| crystal | symmetry | theory | result | observed |
|---|---|---|---|---|
| Y2CdS4 thiospinel | - | hybrid DFT (HSE06) | computed direct band gap 2.11 eV | - |
| Lu3InTe5 | P21/m | r²SCAN+rVV10 | computed direct band gap 0.58 eV | - |
| Aurivillius-phase SrBi2Ta2O9 | Cmc21 | hybrid DFT (HSE06) | computed direct band gap 3.79 eV; computed band-gap energy (incl. SOC) 3.77 eV | band gap = 3.94 eV (photoconductivity) |
| CaTeF6 | P1 | hybrid DFT (HSE06) | computed direct band gap 6.81 eV; computed band-gap energy (incl. SOC) 6.41 eV | - |
| Sr3Ga2N4 | Pnna | hybrid DFT (HSE06) | computed direct band gap 2.78 eV; theoretical density 5.25 g/cc; E_hull (compound itself excluded from the hull) -12 meV/atom | density = 5.204 g/cm³ (orthorhombic, X-ray density) |
| BeZrN2 | P3m1 | hybrid DFT (HSE06) | computed direct band gap 3.61 eV | - |
| Cu2Si2O5 | P-1 | hybrid DFT (HSE06) | computed direct band gap 3.81 eV | - |
| BiNbO4 | Pnna | hybrid DFT (HSE06) | computed direct band gap 4.53 eV; computed band-gap energy (incl. SOC) 4.16 eV; theoretical density 7.24 g/cc; E_hull (compound itself excluded from the hull) -36 meV/atom | optical gap = 3.08 eV (at an unstated temperature, by diffuse reflectance, on a polycrystal); BiNbO4 (phase not stated): density = 7.297 g/cm³ (from XRD lattice parameters); BiNbO4 (P-1): optical gap = 3.36 eV (at an unstated temperature, by diffuse reflectance, on a polycrystal) |
| Sn3Br2Cl4 | Amm2 | hybrid DFT (HSE06) | computed direct band gap 3.47 eV; computed band-gap energy (incl. SOC) 3.30 eV | - |
| KNaReH9 | P-62m | hybrid DFT (HSE06) | computed direct band gap 6.52 eV | - |
| SrHfO3 | P4mm | PBE0 | computed direct band gap 6.41 eV; theoretical density 7.45 g/cc; E_hull (compound itself excluded from the hull) 40 meV/atom | SrHfO3 (Pnma): band gap = 6.1 eV (film, spectroscopic ellipsometry); SrHfO3 (orthorhombic perovskite, Pnma): density = 7.6 g/cm³ |
| In2HfI6 | P21/c | hybrid DFT (HSE06) | computed direct band gap 2.29 eV | - |
| LiGeP | P3m1 | hybrid DFT (HSE06) | computed direct band gap 2.34 eV | - |
| alpha-ZrNI | - | hybrid DFT (HSE06) | computed direct band gap 2.20 eV | - |
| K3BiV2O8 | P-3m1 | hybrid DFT (HSE06) | computed direct band gap 4.51 eV | - |
| cotunnite-type MgH2 | - | hybrid DFT (HSE06) | computed direct band gap 4.34 eV | - |
| Na3YCl6 | Fm-3m | hybrid DFT (HSE06) | computed direct band gap 5.20 eV | - |
| CaZn2N2 | P-3m1 | r²SCANh | computed direct band gap 1.81 eV; theoretical density 5.41 g/cc; E_hull (compound itself excluded from the hull) -101 meV/atom | band gap = 1.92 eV (trigonal, isostructural to CaMg2N2, ceramic, 300 K, photoluminescence) |
| LiH6AsO6 | P21 | r²SCAN+rVV10 | computed direct band gap 5.29 eV | - |
| GaGeTe3 | R-3 | hybrid DFT (HSE06) | computed direct band gap 0.80 eV | - |
| BiB3O6 | Pca21 | hybrid DFT (HSE06) | computed direct band gap 5.46 eV | - |
| Ca2LaH7 | P3m1 | r²SCANh | computed direct band gap 2.51 eV; theoretical density 3.00 g/cc; E_hull (compound itself excluded from the hull) 27 meV/atom | - |
| NaBeAs | Pnma | HSEsol | computed direct band gap 2.16 eV; theoretical density 3.74 g/cc | NaBeAs (Ni2In type, P63/mmc): density = 3.16 g/cm³ (directly measured density) |
| Cs4CaMg3F12 | R-3m | hybrid DFT (HSE06) | computed direct band gap 9.22 eV | - |